DFT results

HgMg3S5Zn [R3m, #160] by HSE06 => calculated band-gap energy 2.24 eV
BaMgO2 [Cmcm, #63], aluminum at the magnesium position by HSE06 => (+1/0) thermodynamic transition level above the valence band edge 4.65 eV, (+1/0) thermodynamic transition level below the conduction band edge 0.03 eV
MnPdP [P4/nmm] by r²SCAN => single-crystal elastic constant C11 213 GPa, single-crystal elastic constant C12 94.9 GPa, single-crystal elastic constant C13 126 GPa, single-crystal elastic constant C33 319 GPa, single-crystal elastic constant C44 36.7 GPa, single-crystal elastic constant C66 44.7 GPa
skutterudite CeP12Ru4(2 1 1) slab, outermost layer P, subsurface CeRu2 by r²SCAN => electron work function 4.05 eV
Ge2Ru2Tm [I4/mmm, #139] by r²SCAN => mean atoms-in-molecules (AIM) basin volume for Tm 15.7 Å^3, mean atoms-in-molecules (AIM) basin volume for Ru 18.9 Å^3, mean atoms-in-molecules (AIM) basin volume for Ge 16.5 Å^3
CrPdTi2 [P4/mmm, #123] by r²SCAN => unscreened Drude plasma frequency ħω_p 4.40 eV, minimum unscreened plasma energy over polarizations 3.29 eV, lowest plasmon energy 11.33 eV, absorptance averaged over the solar spectrum in the opaque limit 41 %, daylight transmission at 10 nm thickness 21 %, spectral width of the indefinite-permittivity range 0.00 eV
Cu2HgS3SeSi [Cm, #8] by r²SCAN => single-crystal elastic constant C11 135 GPa, single-crystal elastic constant C12 40.8 GPa, single-crystal elastic constant C13 62.6 GPa, single-crystal elastic constant C22 121 GPa, single-crystal elastic constant C23 64.5 GPa, single-crystal elastic constant C33 95.4 GPa
sodium beta-alumina (Al11NaO17) by PBE+D3 => elastic tensor component C33 255 GPa, elastic tensor component C44 36.8 GPa, elastic tensor component C66 97.9 GPa; vs lab value: C33 = 245 GPa (beta alumina, single crystal, inelastic neutron scattering), C44 = 45 GPa (beta alumina, single crystal, optical interferometry), C66 = 108 GPa (beta alumina, single crystal, optical interferometry)
Cs3Cd2Cl7 [I4/mmm] by HSE06 => calculated band-gap energy 3.86 eV; vs lab value: Cs3Cd2Cl7 (Ruddlesden-Popper n=2, I4/mmm): optical gap = 4.7 eV (nanostructure, diffuse reflectance UV-vis)
Br8Ca3V [R-3m, #166] by r2SCAN+U+rVV10 => formation enthalpy -2.01 eV atom⁻¹
CaHNaO4Si [P2_1, #4], 300 K by r²SCAN => median speed of heat-carrying phonons 3.5 km/s
Ru4Ti5Zr [P4/mmm, #123] by r²SCAN => Zr 4d partial density of states at the Fermi level per eV per Zr atom 0.74, Ti 3d partial density of states at the Fermi level per eV per Ti atom 0.43, Ru 4d partial density of states at the Fermi level per eV per Ru atom 0.12
F6PdRb2(1 1 1) slab [Fm-3m, #225], film thickness 9.9 Å by sX-LDA => calculated lowest direct bandgap 5.294 eV
Ag3P6Sn5 [I-43m, #217] by r2SCAN+rVV10 => formation enthalpy -0.04 eV atom⁻¹
AgAlSc2 [Cmcm, #63] by r2SCAN+D3(BJ)-ATM => formation enthalpy -0.40 eV atom⁻¹
Co2O9RhSr3 [C2, #5] by HSE06 => calculated min. direct gap 0.95 eV
BaTe2 (100) (I4/mcm)/Te2SO7 (010) (Pmn2_1) stack by r2SCAN+rVV10 => work of separation W_sep 0.18 J/m^2, shortest interatomic distance across the interface 2.75 Å, interface dipole (ID) -0.36 eV
NaClO2·3H2O [P-1, #2] by r2SCAN+rVV10 => single-crystal elastic constant C45 -1.1 GPa, single-crystal elastic constant C46 0.8 GPa, single-crystal elastic constant C56 1.9 GPa
AsRhS4 [C2/m, #12] by r2SCAN+rVV10 shifted to the HSE06 gap => refractive index along a* (λ = 589 nm) 3.14, refractive index along the c axis at 589 nm 4.25, refractive index along the b axis at 589 nm 4.59
AsLaSe [Cmce, #64] by r2SCAN+rVV10 => closest As–As contact distance 2.48 Å, nearest-neighbour La–Se distance 2.98 Å
Y2PtSe4 [Pbam] by r2SCAN+rVV10 => calculated min. direct gap 0.86 eV
AgGaIn2Sc4 [R-3m, #166] by r²SCAN => volume per atom 20.9 Å³/atom
YSc4S4 [C2/m] by r²SCAN => single-crystal elastic constant C44 40.2 GPa, single-crystal elastic constant C55 40.5 GPa, single-crystal elastic constant C66 69.8 GPa, single-crystal elastic constant C15 0.5 GPa, single-crystal elastic constant C25 -8.1 GPa, single-crystal elastic constant C35 22.7 GPa
Sr2Te3O8 [C2/c] by r²SCAN => single-crystal elastic constant C46 0.6 GPa
B4 MgSe, uniaxial strain ∥ [1-100]: +0.75% by ωB97X => calculated lowest direct bandgap 7.998 eV; vs lab value: unstrained MgSe (zinc blende, F-43m): band gap = 4.05 eV (300 K)
ScZrCu2 [Cmcm] by r²SCAN => net magnetic moment μ 0.12 μB/atom
SbTeY2 [P4/mmm, #123] by r²SCAN => lowest zone-center optical phonon frequency (negative if imaginary) 58.64 cm^-1, ρph(300 K) in the ab plane 24.88 μΩ·cm, c-axis resistivity due to electron-phonon scattering at 300 K 21.87 μΩ·cm, λ 0.315, mean free path le of conduction electrons at 300 K 8.669 nm
Ag4Al4Ba3 [I-43m, #217] by r²SCAN => unscreened Drude plasma frequency ħω_p 2.32 eV, lowest plasmon energy 9.89 eV, plasmonic quality factor −ε1/ε2 at 633 nm 0.05, absorptance averaged over the solar spectrum in the opaque limit 44 %, daylight transmission at 10 nm thickness 28 %, average imaginary part of the interband relative permittivity (800–2500 nm) 33
Mg2SiO4 (100) (olivine type) covered by Pb (001) by r2SCAN+rVV10 with HSE06 band edges => electron injection barrier 3.56 eV
K3PS4 [Pnma, #62], 300 K by r2SCAN+rVV10 => heat-carrier mean free path (median) 8.0 nm, median speed of heat-carrying phonons 2.0 km/s, median phonon scattering time for heat-carrying modes 4.0 ps
α-O8Pb3V2 [C2, #5] by r²SCAN (remark: signs depend on the cell's orientation) => second-harmonic generation coefficient d16 4.42 pm/V, second-harmonic generation coefficient d22 -4.06 pm/V, second-harmonic generation coefficient d14 -1.69 pm/V, second-harmonic generation coefficient d23 -0.30 pm/V
a-B0.385C0.615:H (9 at.% H, 2.450 g/cc) by r2SCAN+rVV10 (remark: a learned potential made the glass) => pressure 3.6 GPa